First-principles data

We ran HISS+SOC on CuAgCdSiS₂Te₂ in C2 and found that its mean atomic volume is 24.9 Å³ per atom.
We ran r2SCAN on Ti₈VSn₂ in Immm and found that its mean atomic volume is 17.8 Å³ per atom.
We ran PBEsol on HfZrSnSe6 in P3m1 (at 1 GPa) and found that its mean atomic volume is 23.9 Å³ per atom.
When Y6FeSb2 in P-62m is calculated with r2SCAN+rVV10, the mean atomic volume is 27.2 Å³ per atom. Experimentally, it has a volume of 26.85 Å³/atom (diffraction).
We ran r2SCAN on Cs₂CaGeCl₆ in Fm3̄m and found that its mean atomic volume is 30.8 Å³ per atom.
We ran r2SCAN on Y3Al3Ta2O14 in C2 and found that its mean atomic volume is 13.7 Å³ per atom.
When CrFeRuGe in F4̄3m is calculated with r2SCAN, the mean atomic volume is 12.5 Å³ per atom.
When EuHAsO₄ in P2/c is calculated with r2SCAN, the mean atomic volume is 12.3 Å³ per atom.